compound, space group, case, method, remark, result, expt.
monoclinic CmAtO5, No. 15, -, r2SCAN meta-GGA, -, electronic DOS at the Fermi energy 0.043 per eV per atom, -
a-Ge43Si19Te38, -, -, r2SCAN with HSE06's shift, "a learned potential made the glass; this method failed a lab check: Tauc gap, between like materials", computed Eg (Tauc) 0.639 eV, -
monoclinic YOF, No. 14, "O(i) center, at the defect's most favorable μ limit", r2SCAN with HSE06 band edges, -, "formation energy (charge +2, Fermi level at VBM) 0.84 eV; formation energy (charge +1, Fermi level at VBM) 1.38 eV; formation energy (charge 0, Fermi level at VBM) 2.23 eV; formation energy (charge -1, Fermi level at VBM) 4.61 eV; formation energy (charge -2, Fermi level at VBM) 6.72 eV", -
monoclinic Te3Cl2, No. 14, -, r2SCAN+rVV10, -, atomic volume 30.9 Å3/atom, volume = 30.26 Å³/atom (diffraction)
orthorhombic Hf3CAs, No. 63, -, r2SCAN meta-GGA, -, density of states at the Fermi level with spin-orbit coupling 0.37 per eV per atom, -
hexagonal Fe3MnNb2, No. 194, -, r2SCAN meta-GGA, -, maximum local moment m_max 2.79 μ_B; magnetic polarization J 0.30 T; absolute spin polarisation at the Fermi level 5 %; energy of the lowest non-ferromagnetic order relative to the ferromagnetic state -48 meV per magnetic atom, -
tetragonal GaMg2AgS4, No. 121, -, r2SCAN meta-GGA, -, ΔEf -1.15 eV per atom, -
tetragonal Fe3YSr2O8, No. 123, -, r2SCAN+U and HSE06, -, electronic dielectric constant 4.66; ionic dielectric constant ε_ion 16.6; index of refraction (n) 2.16; birefringence Δn 0.041; normal-incidence reflectivity from ε∞ 0.135; high-frequency polarizability α∞ 22.9 Å³ per formula unit, -
hexagonal AuCuTa, No. 187, -, r2SCAN meta-GGA, -, reflectance at 450 nm 60 %; reflectance at 550 nm 64 %; reflectance at 633 nm 64 %; reflectance at 650 nm 64 %, -
monoclinic HfNa2KCl8, No. 10, -, HSE06 hybrid DFT, -, computed direct band gap 1.71 eV; computed fundamental gap including spin–orbit effects 1.74 eV, -
tetragonal Ru5Sc4Y, No. 123, -, r2SCAN meta-GGA, -, wavelength of the dip in R(λ) 660 nm; reflectance at the dip 33 %, -
monoclinic ZnCdSe2 (30-1), No. 8, "top layer Se, then Cd2Zn2Se3, from the bulk band edges", r2SCAN+rVV10, -, surface ionization potential 5.89 eV, -
YGa15As12P4, R3m, -, r2SCANh, -, ΔEf -0.51 eV per atom, -
triclinic Cs15BiP4O16Se4 (010), No. 1, -, r2SCAN meta-GGA, -, γ_surf 0.21 J m⁻², -
AlB2-type HfB2, -, -, WC, -, atomic volume 9.8 Å3/atom, volume = 9.90 Å³/atom (diffraction)
monoclinic FeTlCl4, No. 11, -, r2SCAN+U+rVV10, -, energy offset ΔE to the next same-spin valence band 0.00 eV, -